First-principles data

r2SCAN+rVV10 gives C16Na3Sn2 (space group C2/m) a density ρ of 2.89 g cm⁻³, a signed distance to the hull of all other phases (positive above) of 46 meV atom⁻¹, a cohesive energy (E_coh) of 6.38 eV atom⁻¹ and a N(EF) of 0.25 per eV per atom.
DFT-PBEsol gives NiAs-type palladium monotelluride (compare: mixture) a GGA-PBEsol atomic volume of 21.02 Å³/atom and a PBEsol formation energy of -0.379 eV atom⁻¹. As measured, PdTe (P63/mmc) has a volume of 21.17 Å³/atom (diffraction) and a formation enthalpy of -9 kcal/mol (298 K).
MACE-MPA-0 (machine-learned potential) predicts that Ti2Mo2CN (space group I-4m2) has a lowest ω_opt(Γ) (< 0 if imaginary) of 100.3 cm-1.
optB86b-vdW gives BiCl2NTi2 (space group P2/m) a V/N of 20.1 Å³/atom.
DFT-r2SCAN gives the GeNi2Si (010) surface (space group Pmc21) (slab thickness = 17.2 Å) (remark: doubtful: it includes the strain energy of another functional's geometry) an E_surf of 2.12 J/m2.
r2SCAN+U gives WMoH2Br4 (space group C2/m) a maximum local moment m_max of 1.36 Bohr magnetons and a saturation magnetization of 0.00 T.
DFT-PBE gives hafnium dioxide (space group P42/nmc) an orientationally averaged electronic relative permittivity εr,∞ of 5.024, a long-wavelength index of refraction (isotropic average) of 2.241 and a Δn (ne − no) of -0.119. Experiment gives HfO2 (phase not stated) an electronic permittivity of 4 (refractive index squared) and a refractive index of 1.95 (infrared).
DFT-r2SCAN gives Ni2SnZr (space group Fm-3m) a density ρ of 8.85 g cm⁻³, a signed distance to the hull of all other phases (positive above) of 76 meV atom⁻¹, a cohesive energy (E_coh) of 5.06 eV atom⁻¹ and a N(EF) of 0.51 per eV per atom. Measurements on it find a density of 8.82 g/cm³ (MnCu2Al type (Heusler), X-ray density, X-ray powder diffraction).
DFT-r2SCAN predicts that Fe2MnO9Sm3 (space group P1) has a transport spin polarization for the optimal current direction of 0.0 %, a max. AM spin splitting of 0.00 eV, an average altermagnetic (AM) splitting of opposite-spin bands of 0.000 eV and an altermagnetic (AM) stabilisation energy ΔE = min(E_non-AM) − min(EAM) of -25.2 meV per magnetic atom.
PBE+D3(BJ) predicts that a sheet of MoSSe (parallel bilayer, Se-on-S stacking) has an interlayer binding energy of the bilayer of 0.346 J/m2.
DFT-r2SCAN gives Gd2Sn (space group P63/mmc) a maximum local moment m_max of 7.74 Bohr magnetons, a saturation magnetization of 2.19 T, a magnitude of the spin polarization at the Fermi level of 74 % and an energy by which FM order is favored over the best competing order of 95 meV per magnetic atom.
DFT-PBE gives Cs2SrAuBi (space group P4/nmm) a density ρ of 5.22 g cm⁻³, a signed distance to the hull of all other phases (positive above) of 42 meV atom⁻¹ and a cohesive energy (E_coh) of 2.26 eV atom⁻¹.
PBE0@PBE predicts that Ge3Mg4N8Si (space group P1) has a calculated bandgap of 5.41 eV.
derived from the RPA on formation and cohesion (on PBEsol's orbitals) predicts that AlCu3S4 (space group I-42m) has a random-phase approximation (RPA) formation energy E_f normalized per S atom of -1.15 eV.
PBEsol with the coupling to phonons predicts that Li2N5Ti4 (space group P-3m1) has an electronic specific heat coefficient γ of 13.55 mJ/(mol K²).
DFT-r2SCAN predicts that Al2CaGe2 (space group P-3m1) has a density ρ of 3.69 g cm⁻³, a cohesive energy (E_coh) of 3.89 eV atom⁻¹ and a N(EF) of 0.054 per eV per atom.
DFT-PBE predicts that BeF3Tl (space group Pnma) has a V/N of 17.3 Å³/atom.
DFT-r2SCAN predicts that F2K (space group I4/mmm) has an E_f of -2.05 eV atom⁻¹.
DFT-PBE gives Ni3O12Os2Si2 (space group C2/m) a K0 of 248 GPa.
DFT-r2SCAN gives HfPd2Rh (space group P4/mmm) a magnetization M of 0.00 Bohr magnetons per atom.
r2SCAN+rVV10 gives GeHgTe4Tl2 (space group I-42m) a density ρ of 7.84 g cm⁻³ and a cohesive energy (E_coh) of 2.68 eV atom⁻¹.
DFT-r2SCAN predicts that Li2Mn2Hg13O3 (space group C2/m) has a maximum local moment m_max of 3.97 Bohr magnetons, a saturation magnetization of 0.00 T, a magnitude of the spin polarization at the Fermi level of 0.0 % and an energy by which FM order is favored over the best competing order of -34 meV per magnetic atom.
DFT-r2SCAN predicts that K4NiSn4 (space group P42/n) has a magnetization M of 0.00 Bohr magnetons per atom.
DFT-r2SCAN predicts that KLuO8S2 (space group R-3) has a K0 of 20 GPa.